HgNb3S6 (P-6m2), wavelength: 555, thickness: 200
functional: DFT-PBEsol
lowest plasma energy ħω_p over all polarisations: 2.02 eV
intermediate-to-maximum principal plasma frequency ratio: 1
555 nm reflectivity: 30 %
negative of the ratio of the real to the imaginary part of the permittivity at 555 nm: 0.00
L* colour parameter: 62
a* (+ red, − green): 10

AgScS₂ (No. 65)
functional: DFT-r2SCAN
computed band-gap energy: 0.00 eV

GaHfSe₃ (No. 156)
functional: DFT-HSE06
computed band-gap energy: 0.97 eV

Cs4Ni3O7 (C2)
functional: r2SCAN+U
E_f: -1.18 eV atom⁻¹

YbO (Fm-3m)
functional: DFT-HSE06
net magnetic moment μ: 0.00 μB per atom

Nb2B (P-3m1)
functional: DFT-PBEsol
ħω_p (directional average): 4.698 eV
basal-plane Drude plasma energy ħω_p: 5.141 eV
Drude ħω_p (c-axis component): 3.655 eV
bulk resistivity × MFP, directional mean: 9.784 10⁻¹⁶ Ω m²
in-plane ρ_0 × λ (⊥ c): 8.464 10⁻¹⁶ Ω m²
ρλ along the c-axis: 14.22 10⁻¹⁶ Ω m²

LiAuI₄ (No. 14)
functional: r2SCAN+rVV10
net magnetic moment μ: 0.00 μB per atom

SrGaGeH (No. 156), +2% biaxial strain in the (0001) plane
functional: PET-MAD-S 1.6 (machine-learned potential)
V/N: 19.7 Å^3/atom

LiAsF₆ (No. 148)
functional: DFT-PBEsol
minimum optical phonon frequency ω_min at the Γ point (imaginary modes negative): 90.30 1/cm

EuPt2In (Cmcm)
functional: DFT-PBE
V/N: 21.7 Å^3/atom

C15 NaPt₂ (No. 227)
functional: PET-OMAD-S (machine-learned potential)
V/N: 17.4 Å^3/atom
observed: volume = 17.45 Å³/atom (diffraction)

HfCoCuGa (No. 156)
functional: DFT-r2SCAN
ρ: 10.91 g/cm3
energy relative to the most stable decomposition products: 34 meV per atom
atomization energy per atom: 4.82 eV atom⁻¹
total DOS at the Fermi energy: 0.24 per eV per atom

Li3PbF6 (R3)
functional: rev-vdW-DF2
net magnetic moment μ: 0.04 μB per atom

MgZnS2 (R3m), (11-20) surface, 5.8 Å film
functional: HSE06@PBE
computed band-gap energy: 3.92 eV

Sr6SnPbO2 (Fm-3m)
functional: DFT-PBEsol
E_f: -1.56 eV atom⁻¹

CsCl-type YMg
functional: DFT-PBEsol
remark: without LO-TO splitting
highest optical phonon frequency at Γ: 229 1/cm

cristobalite-type BAsO4 (I-4), at 10 GPa
functional: mBJ
computed E_g (direct): 7.026 eV

ordered Hf₀.₅Zr₀.₅NCl (No. 12), 2D form, 2 layers
functional: PET-OMat-S+D3(BJ) (machine-learned potential)
energy of cleavage: 0.28 J/m^2

ScAlN2 (P3m1), +1.2% biaxial strain in the (0001) plane
functional: DFT-PBEsol
a-axis lattice constant: 3.367 Å
length of lattice vector c: 5.015 Å
ρ: 3.371 g/cm3
mean nearest-neighbour (NN) spacing: 1.945 Å
shortest Al–X distance (X in the first shell): 1.884 Å
maximum first-shell bond length around aluminum: 1.992 Å

ZnBe₂I₄Cl₂ (No. 72)
functional: r2SCAN+rVV10
m_h* along the heaviest direction: 22.97 m_e
separation ΔE between the top valence band and the next lower band at the hole band edge: 0.13 eV
minimum CB to CB+1 separation ΔE_min around the CBM: 0.47 eV
smallest separation ΔE_min to the next band for near-edge hole states: 0.00 eV
energy separation between the CBM and the opposite-spin conduction band edge: 0.00 eV
absolute VBM offset between spin channels: 0.00 eV

(001) Sc₂Ni₂SnSb surface (No. 115)
functional: RPBE
adsorption energy of atomic carbon at the GGA-RPBE level: 3.08 eV

TiSe₃ (No. 63)
functional: r2SCAN+rVV10
V/N: 22.9 Å^3/atom

CsTlCl₂ (No. 225)
functional: HSE06 with spin-orbit coupling
HSE06+SOC band gap: 4.58 eV
VBM spin splitting (HSE06): 0.000 meV
α_R (VBM, HSE06): 0.00 eV Å
HSE06 spin-splitting energy ΔE at the CBM: 0.000 meV
Rashba parameter at the conduction band minimum (HSE06): 0.00 eV Å
valley splitting Δ_v of the valence band edge at the HSE06 level: 0.000 meV

Li3Pb2 (P4/mmm)
functional: DFT-r2SCAN
E_f: -0.29 eV atom⁻¹